Simulation summary

- Nb2AlC MAX phase [P63/mmc, hexagonal], ε_biax = -4.5% in the (10-10) plane: PET-OMat-S (machine-learned potential) atomic volume 14 Å^3/atom
- fluorite CaF2, at a pressure of 2 GPa: HSE06 computed E_g (direct) 9.906 eV; vs lab value: CaF2 (Fm-3m) at ambient pressure: smallest direct gap = 12.1 eV (far-UV reflectance)
- Ti2Pd2In [P4/mbm]: r2SCAN solar-weighted absorptance of a planar surface 41 %, plasmonic FOM (−Re ε/Im ε) at 300 nm 0.00, R(300 nm) 50 %, visible light transmittance of a film 10 nm thick 21 %, reflectance contrast between polarisations at 300 nm 7 points, ω_p,mid/ω_p,max (principal values) 0.52
- Ta3Nb4VN8 [Cm, monoclinic]: r2SCAN lattice parameter a 16.23 Å, b-axis lattice constant 2.927 Å, lattice parameter c 7.626 Å, density ρ 10.58 g cm⁻³, average nearest-neighbour interatomic distance 2.187 Å, cell angle beta (conventional cell) 111.0 °
- CuSi4P3 [Amm2]: HSE06 with spin-orbit coupling computed band gap 0.2 eV
- Hg2SCN [P-1, triclinic]: r2SCAN+D4 formation energy from the elements 0.2 eV atom⁻¹
- AlB2N3 [Cm, monoclinic]: PBE+D3(BJ) (remark: doubtful: it includes the strain energy of another functional's geometry) formation energy from the elements -0.9 eV atom⁻¹
- BaSb2O6 [P-31m], on the lattice of SrSb2O6: LDA (remark: doubtful) hole effective mass m_h* harmonically averaged over directions 1.803 m_e
- Co3Ni3N2 [P321, trigonal]: PBEsol density ρ 8.49 g cm⁻³, DOS at E_F 0.98 per eV per atom
- diamond-cubic Ge [Fd-3m], (001) surface, 13.0 Å film, hydrogen-capped: PBEsol computed band gap 0.7 eV
- MnFePtNi5 [P4/mmm, tetragonal]: MACE-MPA-0 (machine-learned potential) formation energy from the elements -0.2 eV atom⁻¹
- ordered SnS0.25Se1.75 [Pm, monoclinic], two-dimensional crystal, 2-layer: PBE+D3(BJ) (remark: doubtful) E_vac − E_VBM 6.0 eV